{"compound": "BaCaTe2", "space_group": "C2/m", "method": "r²SCAN+rVV10", "shear modulus [GPa]": 21.2, "E [GPa]": 53.1, "Poisson's ratio (μ)": 0.25, "ρ [g/cc]": 4.79, "bulk modulus B [GPa]": 35.5, "universal anisotropic index": 0.98}
{"compound": "O12Sm5V2", "space_group": "C2/m", "method": "HSE06", "remark": "4f levels left out", "calculated smallest direct gap [eV]": 1.73}
{"compound": "BrCl7Zr3", "space_group": "P3m1", "method": "r²SCAN+rVV10", "magnetization M [μB per atom]": 0.0}
{"compound": "Ca2CuF2O2", "space_group": "I4/mmm", "method": "PBEsol+U", "optical permittivity ε_opt": 5.32, "ionic part of the relative permittivity": 7.50, "refractive index n": 2.31, "optical anisotropy Δn": 0.830, "R (below E_g)": 0.156, "electronic contribution to the polarizability [Å³ per formula unit]": 12.2}
{"compound": "CaO4Sb2", "space_group": "C2/m", "method": "r²SCAN+rVV10", "hole density-of-states effective mass [m0]": 2.2, "valence band effective density of states N_v at 300 K [cm^-3]": 8.2e+19, "ΔE(VB1–VB2) [eV]": 0.02}
{"compound": "Na2O6TaW", "space_group": "R-3", "method": "r2SCAN", "r2SCAN electron-phonon resistivity at 300 K in the lowest-resistivity direction [μΩ cm]": 12.67, "resistivity anisotropy ρ_max/ρ_min (r2SCAN)": 1.03, "r2SCAN electron-phonon resistivity at 77 K in the Ziman approximation [μΩ cm]": 0.83, "phonon-limited temperature coefficient of resistivity α (r2SCAN, 300 K) [% per K]": 0.499, "Drude relaxation time at 300 K (r2SCAN) [fs]": 22.9, "r2SCAN plasma frequency [eV]": 4.06}
{"compound": "Cu2PtSn8", "space_group": "C2/m", "method": "r2SCAN", "ε″ (interband, 0.5 eV)": 90, "ε″ (interband, 0.75 eV)": 74, "ε″ (interband, 1 eV)": 65, "ε″ (interband, 1.25 eV)": 51, "ε″ (interband, 1.5 eV)": 44, "ε″ (interband, 2 eV)": 27}
{"compound": "K4Zn2SnGe", "space_group": "Amm2", "method": "r2SCAN", "3p orbital population per K atom (occupied states)": 6.0, "occupied K 3p band center relative to the valence band maximum [eV]": -15.35, "3d orbital population per Zn atom (occupied states)": 10, "occupied Zn 3d band center relative to the valence band maximum [eV]": -7.19, "5s orbital population per Sn atom (occupied states)": 1.7, "occupied Sn 5s band center relative to the valence band maximum [eV]": -6.62}
{"compound": "Mn2Fe3Sn3", "space_group": "Pmmm", "method": "rMS-RPBEl", "density of states N(E) averaged over approximately E_F ± 0.2 eV [states/eV per atom]": 0.523, "spin polarization near the Fermi level [%]": -16.59, "largest on-site spin moment [μ_B]": 3.536}
{"compound": "TaTi4", "space_group": "P-1", "method": "r2SCAN", "largest local moment [μ_B]": 0.89, "saturation magnetization [T]": 0.00, "abs(P(E_F)) [%]": 0.00, "energy change from FM to the most stable non-FM ordering [meV per magnetic atom]": -17}
{"compound": "Ba2Li2O6U", "space_group": "R-3m", "method": "HSE06", "calculated smallest direct gap [eV]": 4.20, "calculated electronic band gap E_g with SOC included [eV]": 3.82, "calculated direct gap E_g,dir with spin-orbit coupling included [eV]": 3.82}
{"compound": "TlAs2O6", "space_group": "P-31m", "system": "electrons", "method": "r²SCAN + SOC", "Seebeck coefficient at 300 K and a carrier concentration of 1e+18 cm⁻³ [μV/K]": -333, "Seebeck coefficient at 300 K and a carrier concentration of 1e+19 cm⁻³ [μV/K]": -152, "Seebeck coefficient at 300 K and a carrier concentration of 1e+20 cm⁻³ [μV/K]": -42}
{"compound": "Ba2OTe", "space_group": "P4/nmm", "system": "-1% biaxial strain in the (001) plane", "lab value": "Ba2OTe (P4/nmm): optical gap 2.93 eV (for light polarised perpendicular to c, at an unstated temperature, by optical absorption, on a thin flake of a single crystal)", "method": "HSE06", "calculated bandgap [eV]": 2.6}
{"compound": "La4C2Cl5", "space_group": "Immm", "method": "r²SCAN+rVV10", "real relative permittivity (n² − k²) at 633 nm": 7.3, "dielectric loss factor ε″ at 633 nm wavelength": 2.7}
{"compound": "BaCoOsO6", "space_group": "P312", "system": "189Os Mössbauer spectrum", "method": "r2SCAN", "Os Mössbauer isomer shift with respect to the ¹⁸⁹Ir source [mm/s]": -1.64}
{"compound": "PdTiZr", "space_group": "I4mm", "method": "r2SCAN", "avg. Bader charge (Zr) [e]": 0.56, "avg. Bader charge (Ti) [e]": 0.92, "avg. Bader charge (Pd) [e]": -1.48}